Calculated properties

r2SCAN+U run on CsKCoO3 (P2_1/m, no. 11) finished: largest atomic moment = 2.84 μB, magnetisation = 0.00 T, lead of parallel spins over the best other order = -310 meV per magnetic atom
HSE run on Ba2LaTaO6 (R-3, no. 148) finished: net magnetic moment = 0.00 μB per atom
GGA-PBEsol run on CaBe2As2(11-20) surface (P-3m1, no. 164), 7.7 Å thick finished: computed smallest direct gap = 1.793 eV
r2SCAN+U run on ZnCrF6 (R-3) finished: density = 4.02 g/cm³, energy above competing phases = -34 meV/atom
r²SCAN run on LiTlSb2 (P4/mmm, no. 123) finished: width of the hyperbolic range of photon energy = 0.00 eV, chroma C* = 2, lightness L* = 82, redness a* = -1, yellowness b* = 2, least plasma energy over polarisations = 3.40 eV
r2SCAN, from the optical spectrum run on MgAuIn (F-43m, no. 216) finished: plasma energy of the free electrons = 7.63 eV
PBEsol, harmonic run on RuTe2 (Pa-3, no. 205), element: Te finished: lowest optical phonon at Γ (negative if imaginary) by PBEsol = 101 cm⁻¹, highest phonon at Γ without the LO shift by PBEsol = 235 cm⁻¹, lowest phonon among the waves that double the cell (negative if imaginary) by PBEsol = 68 cm⁻¹, most imaginary phonon (negative, or 0 if there is none) by PBEsol = 0 cm⁻¹, top of the phonon spectrum by PBEsol = 246 cm⁻¹, mean phonon frequency by PBEsol = 167 cm⁻¹ [observed: highest zone-centre phonon 247 cm⁻¹ (single crystal, 80 K, far-infrared reflectance peak)]
r²SCAN run on Sr2MgMoN4 (I-4) finished: formation energy = -1.00 eV per atom